First-principles data

When SrThO3 (Pnma) is measured, the density is 7.07 g/cm³ (orthorhombic perovskite, theoretical density). Within r²SCAN, SrThO3 (space group Pnma) is found to have a theoretical density of 7.19 g/cm^3, a decomposition energy ΔE_d (compound minus competing phases) of 76 meV per atom and an atomization energy per atom of 6.88 eV atom⁻¹.
+0.32%-strained Si with Ga concentration 3×10¹³ cm⁻³ was studied in effective-mass theory with HSE06 parameters and dopant level (remark: the next with an even envelope), where its next-level splitting equals 23.2 meV.
dysprosium monosulfide (space group Fm-3m) was studied in r²SCAN, where its ΔE_f equals -2.3 eV atom⁻¹.
In the lab, KI (Fm-3m) shows a density of 3.12 g/cm³ (293 to 298 K) and a cohesive energy of 125.1 kcal/mol. Within GGA-PBE, NaCl-type potassium iodide is found to have a theoretical density of 2.98 g/cm^3, a decomposition energy ΔE_d (compound minus competing phases) of -994 meV per atom and an atomization energy per atom of 2.59 eV atom⁻¹.
Within r2SCAN+U, Sr₂MoO₄ (space group I4/mmm) is found to have a magnetization M of 0.0 Bohr magnetons per atom.
Within PET-OMat-S (machine-learned potential), neutral V(Te) (next to 6 Ge) in Ge₂SbGaTe₅ (space group P3m1) (36-atom cell, chemical potentials of the pure elements) (remark: doubtful: it includes the strain energy of another functional's geometry) is found to have a formation energy E_f of 1.3 eV.
LiScTi₂O₆ (space group Pmc2₁) was studied in QSGW, where its minimum vertical gap E_g,dir in qsGW equals 6.29 eV.
CrRe3B2 (space group Fmm2) was studied in r²SCAN, where its elastic shear modulus equals 172 GPa and its modulus of elasticity equals 443 GPa.
Within r²SCAN, Ti₂NbCN₂ (space group I4mm) is found to have a theoretical density of 6.230 g/cm^3, an avg. NN distance r_NN of 2.111 angstrom, a unit-cell parameter a of 3.055 angstrom, a unit-cell parameter c of 13.06 angstrom and a mean bond length between the Nb site and its 6 nearest neighbours of 2.174 angstrom.
Within r2SCAN+rVV10, Rh₃InPb₂ (space group P6/mmm) is found to have a theoretical density of 11.47 g/cm^3, a decomposition energy ΔE_d (compound minus competing phases) of 42 meV per atom, an atomization energy per atom of 4.61 eV atom⁻¹ and an electronic DOS g(E_F) of 0.50 per eV per atom.
ditantalum silicide (space group I4/mcm) (+2% (110) biaxial strain) was studied in PET-OMAD-S (machine-learned potential), where its average volume per atom equals 16 Å3/atom.
In the lab, SrFeO3 (perovskite, Pm-3m) shows a density of 5.488 g/cm³ (from unit-cell volume). Within r2SCAN+U, strontium ferrate(IV) (space group R-3m) is found to have a theoretical density of 5.18 g/cm^3 and a decomposition energy ΔE_d (compound minus competing phases) of 64 meV per atom.
(HF)₃(NF₃) (space group P2₁) was studied in HSE, where its computed smallest direct band-gap energy E_g,dir equals 9.34 eV.
Within GGA-PBEsol, MgCdS2 (space group P3m1) (+3% uniaxial strain along [0001]) is found to have a lowest optical phonon frequency at Γ (imaginary shown as negative) of 60.64 cm^-1, a direction-averaged lattice contribution to the thermal conductivity at 300 K of 12.55 W/m·K, a basal-plane (⊥ c) lattice thermal conductivity at T = 300 K of 13.56 W/m·K, a phonon thermal conductivity along the c-axis at 300 K of 10.53 W/m·K and an isotropic average of the lattice thermal conductivity tensor at 300 K in the absence of isotopic disorder of 12.98 W/m·K.
As measured, PrN (Fm-3m) has a density of 7.46 g/cm³ (cubic, 298 K). Within r²SCAN, rock-salt praseodymium(III) nitride (space group Fm-3m) is found to have a theoretical density of 7.25 g/cm^3 and a decomposition energy ΔE_d (compound minus competing phases) of -238 meV per atom.
Within GGA-PBEsol, ordered Ga₀.₅In₀.₅P (space group P3m1) is found to have an aggregate shear-wave velocity V_S of 2.949 km/s and a Debye temperature from elastic constants of 345.4 K.
Within r²SCAN, Zr₂Ru₂SbTe (space group P-4m2) is found to have a ΔE_f of -0.7 eV atom⁻¹.
Na₃Y₃I₄Br₈ (space group P2/m) was studied in GGA-PBE, where its ΔE_f equals -1.7 eV atom⁻¹.
Within GGA-PBEsol, GaBPSb (space group P3m1) (+3% (0001) biaxial strain) is found to have a unit-cell parameter a of 3.849 angstrom, a unit-cell parameter c of 6.229 angstrom, a theoretical density of 4.848 g/cm^3, an avg. NN distance r_NN of 2.176 angstrom, a shortest center-to-vertex distance in the B coordination polyhedron of 1.991 angstrom and a maximum first-shell bond length around boron of 1.991 angstrom.
ordered Sn₀.₅Ge₀.₅I₂ (space group P2₁/m) was studied in r²SCAN, where its DOS effective mass of electrons m_de equals 1.96 m_e, its minimum directional electron effective mass equals 0.09 m_e, its effective electron mass m_n* in the direction of largest mass equals 27.03 m_e, its energy separation to the next conduction band at the CBM equals 0.00 eV, its hole density-of-states effective mass equals 1.47 m_e and its lowest hole effective mass in any crystal direction equals 0.39 m_e.
K₂Sn₂BiAs (space group Pmn2₁) was studied in HSE06 with spin-orbit coupling, where its HSE06 band gap including spin-orbit coupling equals 0.22 eV, its valence-band-edge spin splitting calculated with HSE06 equals 181 meV, its HSE06 share of the spin texture along one axis near the VBM equals 100 % and its spin splitting at the bottom of the conduction band with the HSE06 hybrid functional equals 57 meV.
Ca2InNbO6 (space group P21/c) was studied in r²SCAN (remark: without LO-TO splitting), where its top zone-centre optical mode equals 774 cm^-1.
NaHF2 (space group R-3m) (at 2 GPa) was studied in PBE0, where its computed minimum vertical band gap equals 10.18 eV.
Pr₂NiPtO₆ (space group P2₁/c) was studied in r²SCAN (remark: 4f moments left out), where its magnetization M equals 0.0 Bohr magnetons per atom.
Within r²SCAN, Gd2MgTe4 (space group Fd-3m) is found to have a maximum atomic magnetic moment μ_max of 7.03 μB, a μ_0M_s of 0.00 T and an energy advantage of parallel spin alignment over the best alternative arrangement of -1 meV per magnetic atom.
Within HSE, KSi2N3 (space group C2/c) is found to have a computed bandgap energy of 5.2 eV.
Within r²SCAN, EuRh2As2 (space group I4/mmm) is found to have a bulk modulus K of 85 GPa.
Within r²SCAN, TmScPt (space group Pnma) (remark: 4f moments left out) is found to have a magnetization M of 0.0 Bohr magnetons per atom.
When PdTe2 (P-3m1) is measured, the volume is 23.90 Å³/atom (113 K, diffraction). Within GGA-PBE, PdTe2 (space group P-3m1) is found to have an average volume per atom of 25 Å3/atom.
When BaTa2V2O11 (R-3m) is measured, the band gap is 2.36 eV (powder, UV-vis diffuse reflectance). Within HSE, BaTa2V2O11 (space group R-3m) is found to have a computed smallest direct band-gap energy E_g,dir of 4.11 eV.
cesium hexafluorovanadate(V) (space group R-3) was studied in r²SCAN, where its highest Γ-point phonon frequency without LO–TO splitting equals 666 cm^-1, its wavenumber of the most intense Raman band in the 120–400 cm⁻¹ region equals 326 cm^-1, its scattering efficiency S of the strongest band at Raman shifts from 120 to 400 cm⁻¹ equals 51.7 10⁻⁹ per cm and steradian, its combined scattering efficiency of all Raman peaks from 120 to 400 cm⁻¹ (longitudinal optical phonons omitted) equals 82.0 10⁻⁹ per cm and steradian and its peak area of the strongest Raman mode in the 120–400 cm⁻¹ region normalized to the area of the entire spectrum equals 21 %.
Within SCAN, In₂BP₃ (space group I-4m2) is found to have a hole conductivity effective mass (directional harmonic mean) of 0.198 m_e.